Simulation summary

| compound | space group | case | theory | calculated bandgap [eV] | experimental value |
|---|---|---|---|---|---|
| Al2B3N5 | Imm2 | -2% biaxial strain in the (001) plane | r2SCAN | 3.46 | - |
| orthorhombic K5NbO4Cl2 | Amm2 | - | HSE06 | 5.35 | - |
| monoclinic C6H8N2O4S | P2_1/m | - | r2SCAN+D3(BJ) | 3.82 | - |
| monoclinic Sr3La2PuN6 | C2/m | - | HSE06 | 1.24 | - |
| tetragonal Bi2OS2 | P4/nmm | +3% biaxial strain in the (110) plane, other dimensions held | HSE06+D3 | 1.27 | unstrained Bi2OS2 (tetragonal layered, CeOBiS2 type, P4/nmm): band gap = 0.99 eV (powder, diffuse reflectance) |
| MgCd2Zn3O6 | P3m1 | - | HSE06 | 1.40 | - |
| HfZr2TiN4 | C2/m | (010) surface, 7.9 Å film | HSE06 | 0.00 | - |
| tetragonal Ba2TlSbO6 | I4/m | at 8 GPa | HSE06 | 2.00 | - |
| trigonal RhPCl2 | P3m1 | atomically thin sheet, 3 layers | optB86b-vdW | 0.50 | - |
| monoclinic Cu2Ga2TeSe3 | C2 | - | r2SCAN+rVV10 | 0.60 | - |
| orthorhombic Hf3AlAs | Cmcm | - | HSE06 | 0.00 | - |
| hexagonal NiVP2 | P6_3/mmc | - | PBEsol+DMFT | 0.00 | - |
| monoclinic Tl2Cr3Te6 | C2/m | - | HSE06 | 0.00 | - |
| tetragonal CaZn4Te5 | I-4m2 | - | HISS | 2.43 | - |
| monoclinic Ga7BN8 | Cm | - | HSE06 | 3.43 | - |
| tetragonal Y2HfPt9 | P4/mmm | - | r2SCAN | 0.00 | - |
| rhombohedral ScGa2Al2N5 | R3m | - | GW (G0W0@HSE06) | 4.14 | - |
| CsMg2Cd2As3 | Pmmm | - | HSE06 | 1.35 | - |
| tetradymite (Bi2Te2S) | R-3m | - | LDA | 0.25 | band gap = 0.22 eV (polycrystal, from the Seebeck coefficient against temperature) |
| Ba2As | - | slab model of the (100) surface, about 10 Å thick, with La for the outermost Ba | PBEsol | 0.00 | - |
| double perovskite NaBa2ReO6 | - | - | HSE06 | 3.30 | - |
| rhombohedral BaCo2(PO4)2 | R-3 | - | GW (G0W0@r2SCAN) | 2.96 | - |
| tetragonal LaAgOS | P4/nmm | - | r2SCAN+rVV10 | 1.77 | - |
| Ba3GeO5 | I4/mcm | - | HSE06 | 4.55 | - |
| tetragonal Ti3MoCu2 | P4/mmm | - | HSEsol | 0.00 | - |
| SrNi2As2 | I4/mmm | - | HSE12s | 0.00 | band gap = 0 eV (a metal, no gap) |
| Fe3O2(O2)3 | R-3m | - | r2SCAN+U | 0.00 | - |
| Ca3MoO5 | C2/c | - | r2SCAN | 0.49 | - |
| rhombohedral GeVTe3 | R-3 | - | HSE06 | 0.90 | - |
| RbAgAc2F8 | Pmmm | - | HSE06 | 5.41 | - |
| trigonal CdAl2SnO6 | P-3m1 | - | HSE06 | 0.40 | - |
| C4H3BrN2O | P21/c | - | HSE06 | 3.39 | - |